Experimentally, SnSe (Fm-3m) has a volume of 27.27 Å³/atom (diffraction). Within r2SCAN meta-GGA, rock-salt tin monoselenide in Fm-3m, cubic is found to have a volume of 27 Å³/atom. Th<sub>2</sub>Ta<sub>6</sub>O<sub>19</sub> in P6<sub>3</sub>/m, hexagonal (without spin polarization) was studied in r2SCAN meta-GGA, where its volume equals 13 Å³/atom. LiVF<sub>3</sub> in R32, rhombohedral was studied in r2SCAN meta-GGA, where its volume equals 11 Å³/atom. Within r2SCAN meta-GGA, KLi2AlH6 in I4/mmm is found to have a volume of 13 Å³/atom. As measured, ZnS (F-43m) at ambient pressure has a volume of 20.51 Å³/atom (diffraction). zinc-blende ZnS (external pressure of 9 GPa) was studied in Stillinger-Weber (force field), where its volume equals 18 Å³/atom. Within r2SCAN+rVV10, Bi2SnSe4 in P3m1 is found to have a volume of 29 Å³/atom. InAlN<sub>2</sub> in R3m, rhombohedral was studied in DFT (PBEsol), where its volume equals 13 Å³/atom. Within DFT (PBEsol), potassium hexafluororuthenate(V) (KRuF<sub>6</sub>) in R-3m, rhombohedral is found to have a volume of 15 Å³/atom. Tl<sub>2</sub>CuNiCl<sub>6</sub> in P4/mmm, tetragonal was studied in r2SCAN meta-GGA, where its volume equals 22 Å³/atom. Within DFT (PBEsol), tricopper antimonide (Cu<sub>3</sub>Sb) in Cmcm, orthorhombic is found to have a volume of 15 Å³/atom. Measurements on CdF2 (Fm-3m) find a volume of 13.03 Å³/atom (diffraction). cadmium fluoride (CdF<sub>2</sub>) in P4<sub>2</sub>/mnm, tetragonal was studied in DFT (PBEsol), where its volume equals 15 Å³/atom. Experimentally, unstrained GeO2 (P42/mnm) has a volume of 9.26 Å³/atom (diffraction). Within r2SCAN meta-GGA, tetragonal germania ((001) in-plane biaxial strain of -0.5%) is found to have a volume of 9 Å³/atom. Within DFT (PBEsol), Y<sub>2</sub>IrH<sub>2</sub> in I4/mmm, tetragonal is found to have a volume of 15 Å³/atom. CdZnS<sub>2</sub> in P-4m2, tetragonal was studied in r2SCAN meta-GGA, where its volume equals 22 Å³/atom. When unstrained Sn (Fd-3m) is measured, the volume is 34.19 Å³/atom (diffraction). Within DFT (PBEsol), gray tin (tin) (under uniaxial strain of -1.6% in the [110] direction) is found to have a volume of 35 Å³/atom. Measurements on Na3N (Pm-3m) find a volume of 26.37 Å³/atom (293 K, diffraction). sodium nitride (Na<sub>3</sub>N) in R-3m, rhombohedral was studied in r2SCAN meta-GGA, where its volume equals 30 Å³/atom. AlBNAs in R3m, rhombohedral was studied in PBE+rVV10L, where its volume equals 13 Å³/atom. Within DFT (PBE), Sr<sub>2</sub>AuGaSi<sub>2</sub> in Imm2, orthorhombic is found to have a volume of 25 Å³/atom. Within r2SCAN+rVV10, RbRhP in P4/nmm, tetragonal is found to have a volume of 29 Å³/atom. Pt<sub>3</sub>P<sub>2</sub> in R-3m, rhombohedral was studied in r2SCAN meta-GGA, where its volume equals 17 Å³/atom. As measured, InP (F-43m) has a volume of 25.03 Å³/atom (diffraction). zinc-blende indium phosphide was studied in DFT (PBE), where its volume equals 26 Å³/atom. Within r2SCAN meta-GGA, ZrTaN2 in R-3m is found to have a volume of 11 Å³/atom. β-CsBiS<sub>2</sub> in P2<sub>1</sub>/c, monoclinic was studied in r2SCAN+rVV10, where its volume equals 33 Å³/atom. zinc-blende BeS in F-43m (+0.5% uniaxial strain along [110]) was studied in rSCAN, where its volume equals 14 Å³/atom. Within r2SCAN+D3(BJ), B<sub>2</sub>NP in Cm, monoclinic (under uniaxial strain of -1.5% in the [010] direction) is found to have a volume of 9 Å³/atom. As measured, unstrained Re (P63/mmc) has a volume of 14.71 Å³/atom (diffraction). hcp rhenium ((10-10) in-plane biaxial strain of -3%) was studied in PET-MAD-S 1.6 (machine-learned potential), where its volume equals 14 Å³/atom. CuAu-ordered Ga<sub>2</sub>PAs in P-4m2, tetragonal was studied in DFT (PBEsol), where its volume equals 21 Å³/atom. Li7N2Cl in Cm was studied in r2SCANh, where its volume equals 13 Å³/atom. In the lab, LuAsO4 (I41/amd) shows a volume of 12.53 Å³/atom (diffraction). LuAsO4 in I41/a was studied in r2SCANh, where its volume equals 11 Å³/atom. NbBe<sub>2</sub>H<sub>9</sub> in P1, triclinic was studied in PBE0, where its volume equals 8 Å³/atom. W<sub>12</sub>P<sub>7</sub> in P-6, hexagonal was studied in DFT (PBE), where its volume equals 15 Å³/atom. As measured, TiS (R-3m) has a volume of 14.86 Å³/atom (diffraction). Within DFT-LDA, TiS in P-6m2 is found to have a volume of 14 Å³/atom.